Simulation summary

Within HSE06 hybrid DFT, tetragonal Na2CdSiO4 in I-4, No. 82 is found to have a calculated bandgap of 4.11 eV.
Within HSE06 hybrid DFT, Ag2SnSe3 in Cmc21 (-3% biaxial strain in the (001) plane) is found to have a calculated bandgap of 0.61 eV. Experimentally, unstrained Ag2SnSe3 (phase not stated) has a band gap of 0.84 eV (77 K, photoelectric measurements).
ZrTi2V2N5 in I4/mmm was studied in HSE06 hybrid DFT, where its calculated bandgap equals 0.00 eV.
3R-zirconium dichloride was studied in HSE06 hybrid DFT, where its calculated bandgap equals 1.47 eV.
Within HSE06 hybrid DFT, hexagonal Al2InP3 in P6322, No. 182 (-2.4% (10-10) biaxial strain) is found to have a calculated bandgap of 0.00 eV.
Within PBEsol+DMFT, TiNb2Mn3 in P4/mmm (+1% uniaxial strain along [100], other dimensions held) is found to have a calculated bandgap of 0.00 eV.
cubic ScRhPdAl in F-43m, No. 216 was studied in r2SCAN meta-GGA, where its calculated bandgap equals 0.00 eV.
tetragonal Ba3LaIn4 in P4/mmm, No. 123 was studied in r2SCAN meta-GGA, where its calculated bandgap equals 0.00 eV.
C5H18CeClO10 in P-1 was studied in r2SCAN+rVV10, where its calculated bandgap equals 1.06 eV.
Within LAK, orthorhombic RuPN in Pmn21, No. 31 (Pmn21 ordered phase) (remark: doubtful: the gap is so narrow that the bands may be crossed or inverted) is found to have a calculated bandgap of 0.10 eV.
Within HSE06 hybrid DFT, orthorhombic LiMnF4·H2O in Pnma, No. 62 is found to have a calculated bandgap of 3.70 eV.
Within r2SCAN meta-GGA, orthorhombic lanthanum copper oxysulfide (LaCuOS) in Cmme, No. 67 is found to have a calculated bandgap of 1.56 eV. When LaCuOS (tetragonal layered LaCuOS-type, P4/nmm) is measured, the band gap is 3.14 eV (powder, optical absorption edge).